zircon-type VLuO<sub>4</sub> (I4<sub>1</sub>/amd), under uniaxial strain of +1% in the [110] direction / r2SCAN (remark: without LO-TO splitting) / maximum zone-center phonon frequency (no LO-TO splitting): 920 cm-1; vs lab value: unstrained VLuO4 (I41/amd): highest zone-centre phonon = 900 cm⁻¹ (single crystal, polarized micro-Raman spectroscopy)
V<sub>2</sub>ZrC (P6<sub>3</sub>/mmc) / PBEsol (remark: without LO-TO splitting) / maximum zone-center phonon frequency (no LO-TO splitting): 694 cm-1